Q: What does r²SCAN give for Ba2LuCmO6 (Fm-3m)?
A: The mean Bader atomic volume of barium is 24.0 Å³, the mean Bader atomic volume of lutetium is 11.2 Å³, the average QTAIM atomic volume of Cm is 14.1 Å³ and the mean Bader atomic volume of oxygen is 14.5 Å³.

Q: What does r²SCAN give for ScRhSb (Pnma)?
A: The g(E_F) is 0.43 per eV per atom.

Q: What does r²SCAN give for Rb2MgI4 (I4/mmm) (lattice parameters set to Cs2MgI4 values)?
A: The lowest q = 0 optical phonon frequency ν_opt (minus sign if imaginary) is 25.38 cm^-1, the average electronic part of the relative permittivity is 3.012, the orientationally averaged refractive index in the long-wavelength limit is 1.736 and the birefringence n_∥ − n_⊥ relative to the optic axis is -0.037.

Q: What does r2SCAN+rVV10 give for Ni3PdSb3 (Pmn21)?
A: The calculated band gap is 0.0 eV.

Q: What does r2SCAN with HSE06 band edges give for the Va(S) defect in YPS4 (yttrium thiophosphate) (I41/acd) (32g site at (0.09, 0.11, 0.0)) (remark: further charges may be stable)?
A: The E(+/2+) - E_VBM is 0.75 eV, the E_CBM - E(+/2+) is 2.46 eV, the E(0/+) - E_VBM is 1.08 eV and the E_CBM - E(0/+) is 2.13 eV.

Q: What does r2SCAN+rVV10 with HSE06 band edges give for the Cl(S) defect in CsCuS4 (P212121) (Wyckoff position 4a at (0.18, 0.9, 0.1), chemical potentials most favourable to the defect)?
A: The defect formation energy E^f for a mid-gap Fermi level is 1.36 eV.

Q: What does PBEsol+U give for wurtzite ZnSe (P63mc) (+0.5% uniaxial strain along [11-20])?
A: The mean atomic volume is 23 Å³/atom.
Experimentally, unstrained ZnSe (P63mc) has a volume of 22.39 Å³/atom (diffraction).

Q: What does r2SCAN+rVV10 give for ZnNiMnTe3 (P21/m)?
A: The mean Bader atomic volume of zinc is 14.9 Å³, the mean Bader atomic volume of nickel is 12.9 Å³, the mean Bader atomic volume of manganese is 12.6 Å³ and the mean Bader atomic volume of tellurium is 35.4 Å³.

Q: What does HSE06 give for BaSi2 (P4332) (+1% biaxial strain in the (111) plane)?
A: The lowest q = 0 optical phonon frequency ν_opt (minus sign if imaginary) is 54.59 cm^-1.

Task: estimate the r²SCAN result for LaBe3P3 (Pnma).
Answer: shear modulus G 62.1 GPa, Young's modulus (Y) 151 GPa, Poisson's ratio ν 0.22, D_calc 3.75 g/cc, inverse volume compressibility 88.0 GPa and universal anisotropic index 0.35

Task: estimate the HSE06 result for CaCuO2 (P21/m) (at 6 gigapascals).
Answer: mean atomic volume 12 Å³/atom

Q: What does r²SCAN give for InGaN2 (I-42d)?
A: The maximum phonon frequency is 674 cm^-1, the highest LO phonon frequency at Γ is 670 cm^-1, the DOS-weighted average phonon frequency ω_av is 375 cm^-1, the Debye temperature θ_D from the average phonon frequency is 719 K, the largest gap in the vibrational density of states (VDOS) is 191 cm^-1 and the zero-point vibrational energy (ZPVE) is 69.7 meV per atom.

Task: estimate the r2SCAN+U result for BaCr2ReO6 (P6322) (remark: the magnetic order is undecided).
Answer: magnetic moment per atom 0.0 μB/atom

Q: What does r2SCAN+rVV10 give for CdI2-type silicon(IV) sulfide (P-3m1) (at T = 600 K)?
A: The median speed of the phonons responsible for heat conduction along the easiest heat-flow direction is 3.9 km/s and the median phonon lifetime (heat-carrying modes, κ_max direction) is 2.2 ps.

Q: What does r²SCAN give for Ti5Rh6Au (Immm)?
A: The plasma energy is 2.90 eV, the root mean square (RMS) electron velocity on the Fermi surface is 2.71 ×10⁵ m/s, the λ × ρ_0 is 18.0 ×10⁻¹⁶ Ω m², the plasma frequency along the direction where it is lowest is 2.40 eV, the largest intraband plasma frequency is 3.69 eV and the resistivity–mean free path product along the best axis is 11.2 ×10⁻¹⁶ Ω m².

Task: estimate the r²SCAN result for YCdZn (P-62m).
Answer: L* 81, CIELAB red-green coordinate a* -5, color parameter b* 5 and C* 7

Task: estimate the r2SCAN+U result for BaMoAsO6 (P312).
Answer: m*_DOS (electrons) 11 m_e, N_C (300 K) 8.6e+20 cm^-3, energy difference from the first conduction band to the next with the same spin 0.08 eV, hole effective mass 4.1 m_e, hole density-of-states effective mass 4.8 m_e and N_v at 300 K 2.6e+20 cm^-3

Q: What does r²SCAN give for ScZr2TiN4 (P2/m)?
A: The wavelength of the dip in reflectivity is 420 nm and the R_min at the reflectivity dip is 11 %.

Q: What does r2SCAN+rVV10 give for amorphous Ta50Ti40Bi10 oxide (remark: a learned potential made the glass)?
A: The κ_min (Cahill-Pohl, 300 K) is 0.84 W m⁻¹ K⁻¹, the Cahill minimum lattice thermal conductivity κ_min at high temperature is 0.92 W m⁻¹ K⁻¹, the longitudinal elastic wave speed is 4.42 km/s and the shear wave velocity is 2.36 km/s.

Q: What does r²SCAN give for PtAgAu2 (Cmmm)?
A: The average Pt Bader charge is -0.15 e, the average Ag Bader charge is 0.31 e and the average Au Bader charge is -0.08 e.

Q: What does mBEEF give for IrPd2Ge4 (P-1) (remark: doubtful: it includes the strain energy of another functional's geometry)?
A: The enthalpy of formation is -0.4 eV/atom.

Q: What does r2SCAN+rVV10 with HSE06 band edges give for Ag vacancy in RbAgSe4 (P212121) (in the growth that favours it most) (remark: From another starting structure this defect rearranged the whole cell, so a lower form exists, its energies are upper limits, and its levels may be wrong)?
A: The defect formation energy E^f for a mid-gap Fermi level is 0.38 eV.

Q: What does r²SCAN give for ScHfSi2 (Amm2)?
A: The real part of the dielectric function at 633 nm is 6.1 and the ε″(633 nm) is 17.

Task: estimate the r2SCAN+rVV10 result for NbVS4 (Pmma).
Answer: shear modulus G 28 GPa and Young's modulus (Y) 71 GPa

Q: What does TASK give for YAgSe2 (R-3m) (lattice parameters set to ScAgSe2 values)?
A: The direction-averaged hole mass m_h (harmonic mean) is 0.309 m_e.

Task: estimate the r²SCAN result for La6Zn5 (Immm).
Answer: imaginary part of the interband dielectric function at 0.5 eV 80, imaginary part of the interband dielectric function at 0.75 eV 41, imaginary part of the interband dielectric function at 1 eV 27, imaginary part of the interband dielectric function at 1.25 eV 28, imaginary part of the interband dielectric function at 1.5 eV 27 and imaginary part of the interband dielectric function at 2 eV 20

Task: estimate the r²SCAN result for LaPd3Se4 (Pm-3n).
Answer: stiffness coefficient c11 131 GPa, stiffness coefficient c12 72.4 GPa and stiffness coefficient c44 26.7 GPa

Q: What does r²SCAN give for the (001) surface plane of Al2V2O7 (C2/c) (14.5 Å thick)?
A: The E_surf is 1.3 J/m².

Task: estimate the PBEsol result for M'-type gadolinium orthotantalate (shear strain of +3% between the [010] and [100] directions).
Answer: average nearest-neighbor distance 1.981 Å, smallest first-neighbour distance of gadolinium 2.305 Å and maximum distance from Gd to its first-shell neighbors 2.536 Å

Q: What does r2SCAN+rVV10 shifted to the HSE06 gap give for Au(O2)F (C2221)?
A: The long-wavelength limit of the optical refractive index n_∞ is 2.62, the ε_inf is 6.89, the optical constant n at 589 nm is 3.36, the birefringence in the long-wavelength limit is 0.742, the Δn at 589 nm is 0.889 and the photon energy at which the direct absorption coefficient reaches 1 μm⁻¹ is 2.26 eV.

Q: What does HSE06 give for Au2Be (I4/mmm)?
A: The calculated band gap is 0.0 eV.

Q: What does r2SCAN+rVV10 give for In4As3P (P-43m)?
A: The As 4p-band center vs. VBM (occupied states) is -2.51 eV, the 3p-projected electron count per P site in the occupied bands is 3.8 and the P 3p-band center vs. VBM (occupied states) is -2.78 eV.